DFT results

With r2SCAN, we obtain for C15 CaPd<sub>2</sub> (Fd-3m, No. 227) a principal component of the electric field gradient at the calcium site of 0.00 ×10²¹ V/m². With HSE06, we obtain for Ca5Ir3O12 (P-62m) a mean atomic volume of 12.1 Å^3/atom. With Boltzmann equation in r²SCAN+rVV10, we obtain for Ga1 Pt1 Se3 (P-3m1, No. 164) (temperature: 300) a r²SCAN+rVV10 κ<sub>l</sub>,avg at room temperature of 23.4 W/(m K), a r2SCAN BTE phonon thermal conductivity κ<sub>ph</sub> in the direction of poorest heat conduction at room temperature of 0.77 W/(m K), a max-to-min anisotropy ratio of the phonon thermal conductivity at room temperature from r²SCAN BTE calculations of 45.06, a mean ratio of phonon line width to phonon frequency at room temperature (DFT-BTE, r2SCAN) of 0.49 % and a r2SCAN BTE coherent share of κ<sub>lat</sub> at room temperature of 0.36 %. With r²SCAN shifted to the HSE06 gap, we obtain for Ca1 Cu1 S3 Y1 (Cmcm, No. 63) a refractive index at 589 nm for light polarized along a of 2.63, a refractive index along the b axis at 589 nm of 2.57 and a refractive index n<sub>c</sub> at 589 nm of 2.62. With r2SCAN, we obtain for Pd1 Rb2 Se2 (Immm, No. 71) a r2SCAN electronic dielectric constant of 5.71. Calculations on Y12Ni6Ge (Im-3) with r2SCAN (remark: metallic, and in good metals electrons carry most of the heat) yield a K/G of 2.41, a speed of sound (longitudinal) of 4.13 km s⁻¹, a shear wave velocity of 2.13 km s⁻¹, an average speed of sound of 2.39 km s⁻¹, a Debye temperature of 247 K and a κ<sub>L</sub>,min of 0.57 W/(m K). With r2SCAN, we obtain for the (100) O4 Y2 Zn1 surface (C2/m, No. 12) (outermost layer O, subsurface O and Y, from the bulk band edges) a surface EA of 2.94 eV. Calculations on a strontium substitutional on hafnium in amorphous Hf<sub>16.67</sub>Si<sub>16.67</sub>O<sub>66.67</sub> (at.%) (avg. over sites) with HSE06 (remark: this method failed its lab check; a learned potential made the glass) yield an E(0/−) - E<sub>VBM</sub> of 2.10 eV, an E<sub>CBM</sub> - E(0/−) of 3.84 eV, an E(−/2−) - E<sub>VBM</sub> of 1.63 eV, an E<sub>CBM</sub> - E(−/2−) of 4.31 eV, an E(0/2−) - E<sub>VBM</sub> of 1.86 eV and an E<sub>CBM</sub> - E(0/2−) of 4.08 eV. Calculations on Bi2 Br1 Dy1 O4 (P4/mmm, No. 123) with r2SCAN yield a r.m.s. amplitude of thermal vibration of Dy along the c-axis at T = 298 K of 0.088 Å, an rms vibrational amplitude of dysprosium in a direction perpendicular to c at 298 K of 0.069 Å, a r.m.s. amplitude of thermal vibration of Bi along the c-axis at T = 298 K of 0.077 Å, an rms vibrational amplitude of bismuth in a direction perpendicular to c at 298 K of 0.074 Å, a r.m.s. amplitude of thermal vibration of O along the c-axis at T = 298 K of 0.094 Å and an rms vibrational amplitude of oxygen in a direction perpendicular to c at 298 K of 0.079 Å. Calculations on Ag1 Na4 Pu3 S8 (R-3m, No. 166) with r2SCAN yield an Ag atomic magnetic moment μ(Ag) of -0.05 Bohr magnetons. Calculations on the 121Sb Mössbauer resonance in Al1 H12 O12 Sb1 Zn2 (P-3, No. 147) with r²SCAN+rVV10 yield a Sb IS vs. InSb of 8.65 mm/s, a Mössbauer quadrupole coupling of antimony of 0.18 mm/s, a principal component of the electric field gradient at the antimony site of -0.41 ×10²¹ V/m² and a Sb-site field-gradient asymmetry parameter of 0.00. Calculations on Sn substituting for In (9-fold site) in AgIn5 (I4/mcm) (1 in 20) with SevenNet-l3i5 (machine-learned potential) yield a ΔE<sub>sub</sub> of 0.10 eV. With r2SCAN, we obtain for Sr2Ir2Cu (Immm) a L* of 73, a CIE a* of -2, a b* (CIELAB color) of -1 and a CIELAB chroma C* of 2. Calculations on As1 Cr1 O4 (Cmcm, No. 63) with r²SCAN+U yield a K/G of 1.67, a speed of sound (longitudinal) of 6.62 km s⁻¹, a shear wave velocity of 3.82 km s⁻¹, an average speed of sound of 4.24 km s⁻¹, a Debye temperature of 566 K and a κ<sub>L</sub>,min of 1.6 W/(m K). With r²SCAN+rVV10, we obtain for a P6<sub>3</sub>/mmc Os (0001)/Pnma GeSe (100) junction a minimum atom–atom distance between film and substrate of 2.46 Å and a dipole potential step across the interface of 1.34 eV. With r2SCAN, we obtain for LiNbO3-type ZnTiO<sub>3</sub> a sum of the elastic compliance constants s<sub>11</sub> and s<sub>12</sub> at 0 K of 2.53 1/TPa, a s<sub>13</sub>(0 K) of -1.12 1/TPa and a s<sub>33</sub>(0 K) of 4.80 1/TPa. Calculations on Ni5Rh5Pt2 (C2/m) with r2SCAN yield a 3d orbital population per Ni atom (occupied states) of 8.7, an E<sub>F</sub>-referenced center of mass of the occupied Ni 3d partial DOS of -2.17 eV, a 4d orbital population per Rh atom (occupied states) of 8.3, an E<sub>F</sub>-referenced center of mass of the occupied Rh 4d partial DOS of -2.97 eV, a 5d orbital population per Pt atom (occupied states) of 8.9 and an E<sub>F</sub>-referenced center of mass of the occupied Pt 5d partial DOS of -3.79 eV. Calculations on Co4 Ga1 (P-1, No. 2) with r2SCAN yield a second-order elastic constant C<sub>11</sub> of 323 GPa, a second-order elastic constant C<sub>12</sub> of 129 GPa, a second-order elastic constant C<sub>13</sub> of 96.8 GPa, a second-order elastic constant C<sub>22</sub> of 325 GPa, a second-order elastic constant C<sub>23</sub> of 94.5 GPa and a second-order elastic constant C<sub>33</sub> of 357 GPa. With r2SCAN, we obtain for Co3 Rh1 Sc4 (P4/mmm, No. 123) an E<sub>f</sub> of -0.47 eV/atom. Calculations on Ca1 In5 Pt2 (Immm, No. 71) with r2SCAN yield a N(E<sub>F</sub>) with SOC of 0.29 per eV per atom. With r²SCAN+U, we obtain for orthorhombic LaTiO3 (Pnma) a square root of the per-axis mean-square displacement (MSD) of La at 298 K of 0.076 Å, a square root of the per-axis mean-square displacement (MSD) of Ti at 298 K of 0.062 Å and a square root of the per-axis mean-square displacement (MSD) of O at 298 K of 0.085 Å. Calculations on Ir2 Mg1 Si1 Sr1 (P4/nmm, No. 129) with r2SCAN yield a Drude plasma energy of 3.5 eV, an rms Fermi velocity of 0.63 ×10⁶ m/s, a N_↑(E<sub>F</sub>) + N_↓(E<sub>F</sub>) of 0.22 per eV per atom, an electron-phonon coupling parameter λ<sub>ep</sub> of 0.14, a transport electron-phonon coupling constant of 0.13 and a median phonon energy weighted by α_tr²F(ω)/ω of 15 meV. Calculations on a sulfur substitutional on chlorine in Cd1 Cl8 Na6 (Fm-3m, No. 225) (Wyck. 24e, frac. coords [0.24, 0, 0]) with r²SCAN with HSE06 band edges yield a number of unpaired electrons (q = +3) of 0.00, a number of unpaired electrons (q = +2) of 1, a number of unpaired electrons (q = +1) of 0.00, a number of unpaired electrons (q = 0) of 1 and a number of unpaired electrons (q = -1) of 0.00. Calculations on Cu1 K1 Mn1 S2 (Cmme, No. 67) with r2SCAN yield an E<sub>f</sub> of -1.02 eV/atom. Calculations on interstitial H in Zn5SeS4 (I-4m2) with DD-RSH-CAM yield an E(+/−) - E<sub>VBM</sub> of 2.38 eV and an E<sub>CBM</sub> - E(+/−) of 1.32 eV. With HSE06, we obtain for Ca1 Hf2 O6 Sr1 (Pmc2<sub>1</sub>, No. 26) a calculated direct band gap of 6.01 eV, a calculated band-gap energy (incl. SOC) of 5.92 eV and a calculated smallest direct gap including spin–orbit coupling (SOC) of 5.92 eV. Calculations on Sm(NH<sub>2</sub>SO<sub>3</sub>)<sub>3</sub>·H<sub>2</sub>O (P-1, No. 2) with r²SCAN+rVV10 yield a second-order elastic constant C<sub>24</sub> of -0.9 GPa, a second-order elastic constant C<sub>25</sub> of -0.6 GPa, a second-order elastic constant C<sub>26</sub> of 4.9 GPa, a second-order elastic constant C<sub>34</sub> of 8.4 GPa, a second-order elastic constant C<sub>35</sub> of -8.9 GPa and a second-order elastic constant C<sub>36</sub> of -2.7 GPa. With r2SCAN, we obtain for In3 La8 Sn1 (Pmmn, No. 59) a saturation magnetisation μ_0M_s of 0.13 T and a spin polarization at the Fermi level of 42 %. Experiment gives As1 Li1 Zn1 (F-43m) a band gap of 1.51 eV (300 K, optical absorption edge). With LDA, we obtain for As1 Li1 Zn1 (P4/nmm, No. 129) a calculated minimum vertical band gap of 0.851 eV. With LDA, we obtain for C6 Fe1 P6 Pb2 (P-3, No. 147) (remark: doubtful) a hole conductivity effective mass (directional harmonic mean) of 0.730 m_e. With HSE06, we obtain for Cd2Hg2S3Se (Pm) a minimum first-shell distance around Cd of 2.552 Å and a first-shell Cd bond distance (max.) of 2.654 Å. With r2SCAN, we obtain for the (101) Co1 O4 Pd1 Zn1 surface (Imma, No. 74) (outermost layer half a layer of Co, subsurface Zn) a work function of 4.02 eV.